Simulation summary

According to r2SCAN meta-GGA, FeIr3 [C2/m] has an iron 3d occupation number per atom of 6.5, an occupied Fe 3d band center relative to the Fermi level of -3.52 eV, an iridium 5d occupation number per atom of 7.9 and an occupied Ir 5d band center relative to the Fermi level of -3.78 eV. At the r2SCAN meta-GGA level, Sc3Ru2Sn [P4/mmm] shows a Fermi-level DOS including spin-orbit effects of 0.35 per eV per atom. At the r2SCAN with HSE06 band edges level, a Sr-on-Y antisite in double perovskite strontium yttrium tantalate shows a (0/-) charge transition level above the VBM of 1.06 eV and a (0/-) charge transition level below the CBM of 4.41 eV. At the HSE06 hybrid DFT level, Mg2PN3 [Cmc21] (+2.4% biaxial strain in the (100) plane, other dimensions held) shows a computed bandgap energy of 4.7 eV. Experimentally, unstrained Mg2PN3 (Cmc21) has a band gap of 5.0 eV (powder, diffuse reflectance).